Crystal, Space group, System, Method, Remark, Result, expt.
LaZnAl2Ge, I4mm, -, DFT (PBEsol), -, formation energy -0.48 eV/atom, -
C7H13Cl3HgN2, Cc, -, r²SCAN+rVV10, -, shear modulus 4.5 GPa; Young's modulus 12.0 GPa; Poisson ratio 0.32; density 2.37 g/cm³; hydrostatic bulk modulus 10.7 GPa; universal anisotropy index 0.60, -
La3Au2Zn3, Cmcm, -, DFT (r2SCAN), -, "electrons per atom (filled shells, La 5d) 2.5; band centre from the Fermi level (filled shells, La 5d) -2.03 eV; electrons per atom (filled shells, La 4f) 0.2; band centre from the Fermi level (filled shells, La 4f) -1.62 eV; electrons per atom (filled shells, Au 5d) 9.6; band centre from the Fermi level (filled shells, Au 5d) -5.03 eV", -
SnGe5C2, P1, -, DFT (r2SCAN), "doubtful: the average over energy may be far from the value at the Fermi level itself, and can even change the other way", density of states within about 0.4 eV of the Fermi level 0.040 states/eV per atom, -
Co3Pt, I4/mmm, -, DFT (PBEsol), -, formation energy -0.04 eV/atom, -
YbGa, Pm-3m, -, DFT (r2SCAN), -, plasma frequency 4.68 eV; rms Fermi velocity 4.86 ×10⁵ m/s; resistivity times mean free path 11.4 ×10⁻¹⁶ Ω m², -
"a-Ge–Se–S (14 at.% Ge, 36 at.% Se and 50 at.% S)", -, -, r²SCAN+rVV10, a learned potential made the glass, mean Born charge (Ge) 2.43 e; mean Born charge (S) -0.57 e; mean Born charge (Se) -0.17 e, -
LaCuIn4, Cmcm, -, DFT (r2SCAN), -, mean Bader charge (La) 1.36 e; mean Bader charge (Cu) -0.50 e; mean Bader charge (In) -0.22 e, -
Mn3PtPdNi7, Pmmm, -, DFT (PBEsol), -, magnetic moment 1.17 μB/atom, -
Y5RuSi2, Pbam, -, DFT (r2SCAN), -, site moments (Ru) -0.04 μB, -
NaAg2BiBr3Cl3, P1, -, DFT (r2SCAN), -, lowest optical phonon at the zone centre (negative if imaginary) 26.69 cm⁻¹; mean electronic relative permittivity 3.951; long-wavelength refractive index (mean over directions) 1.988, -
Zn13Al3, Amm2, -, DFT (r2SCAN), -, nearest neighbours (Zn–Zn) 2.60 Å; nearest neighbours (Zn–Al) 2.63 Å, -
P63/mcm Zr5Si3(0001) on P63mc CdS(10-10), -, -, r²SCAN+rVV10, this method failed a lab check: work of separation, work of separation 2.54 J/m², -
Cu2HfTe2S, C2/m, interstitial H, r²SCAN with HSE06 band edges, -, unpaired electrons (charge +1) 0.00; unpaired electrons (charge 0) 1, -
TiCu2Al, F-43m, -, WC, -, volume 13.4 Å³/atom, TiCu2Al (Fm-3m): volume 13.66 Å³/atom (diffraction)
NaPSe4, Ama2, -, hybrid DFT (HSE06), -, theoretical band gap 0.80 eV, -
SrAu5Sn2, Immm, -, DFT (r2SCAN), -, "electrons per atom (filled shells, Au 5d) 9.7; band centre from the Fermi level (filled shells, Au 5d) -4.59 eV; electrons per atom (filled shells, Sn 5s) 1.7; band centre from the Fermi level (filled shells, Sn 5s) -7.56 eV; electrons per atom (filled shells, Sn 5p) 3.0; band centre from the Fermi level (filled shells, Sn 5p) -3.35 eV", -
α-CuInSe2, -, Pt interstitial defect, "r²SCAN, against HSE06's band edges", -, "defect's donor level, below the conduction-band bottom 0.20 eV; defect's deepest level, from the nearer band edge 0.20 eV", -
Hg2SnGeAs4, I-4, -, DFT (PBEsol), -, volume 26.6 Å³/atom, -
Mg8Pd2Cu, C2/m, -, DFT (r2SCAN), -, states at the Fermi level 0.34 per eV per atom, -
CrBON, Pmc21, -, DFT (r2SCAN), -, theoretical least direct gap 1.07 eV, -
Ga8NP7, R3, "neutral P vacancy (site 3 of 3), 32-atom supercell, elemental reference states", DFT (r2SCAN), -, formation energy 1.84 eV, -
Mg4LaCu, P-62m, "Ca substituting for Mg (next to 2 Cu, 2 La and 8 Mg), 1 in 24", DFT-LDA, -, density of states within about 0.4 eV of the Fermi level 0.605 states/eV per atom, -
InTe, C2/m, -, r²SCAN + spin-orbit coupling, -, valence spin splitting 0.00 meV; valence spin splitting coefficient α 0.00 eV Å; conduction spin splitting 0.00 meV; conduction spin splitting coefficient α 0.00 eV Å, -
ZrSn2Cl8, C2/m, 119Sn Mössbauer spectrum, r²SCAN+rVV10, -, isomer shift against CaSnO3 or SnO2 (Sn) 4.22 mm/s; quadrupole splitting (Sn) 0.91 mm/s; field gradient Vzz (Sn) -9.60 ×10²¹ V/m²; field gradient's asymmetry (Sn) 0.96, -
Mg2Ga2S5, P-3m1, at 600 kelvin, r²SCAN+rVV10, -, lattice thermal conductivity (a) 6.5 W/(m K); lattice thermal conductivity (b) 6.5 W/(m K), -
BaAg2GeSi, I4mm, -, r²SCAN-L, -, formation energy -0.29 eV/atom, -
YPdCuSi2, I-4m2, -, DFT (r2SCAN), -, states at the Fermi level per eV per atom of its element (Y 4d) 0.46; states at the Fermi level per eV per atom of its element (Pd 4d) 0.20; states at the Fermi level per eV per atom of its element (Cu 3d) 0.12; states at the Fermi level per eV per atom of its element (Si 3p) 0.28, -
Cd2B2O5, P-1, interstitial H, r²SCAN with HSE06 band edges, -, transition level above valence band (+1/-1) 3.78 eV; transition level below conduction band (+1/-1) 0.58 eV, -
In4NP2Bi, Pmm2, -, hybrid DFT (HSE06), "doubtful: differences from other cells or methods may come from unequal k-meshes, smearings or other settings", lowest optical phonon at the zone centre (negative if imaginary) 27.05 cm⁻¹, -
Sr2SnSe5, P2_12_12, -, DFT (r2SCAN), -, volume 27.6 Å³/atom, "volume 26.77 Å³/atom (293 K, diffraction)"
a-In-Zn-O (cation ratio In:Zn = 69:31), -, -, r²SCAN+rVV10, a learned potential made the glass; this method failed its lab check; its conductivities tend to be low, Allen-Feldman thermal conductivity (100 K) 0.470 W/(m K); Allen-Feldman thermal conductivity (150 K) 0.616 W/(m K); Allen-Feldman thermal conductivity (200 K) 0.715 W/(m K); Allen-Feldman thermal conductivity (250 K) 0.781 W/(m K); Allen-Feldman thermal conductivity (400 K) 0.879 W/(m K); Allen-Feldman thermal conductivity (500 K) 0.907 W/(m K), -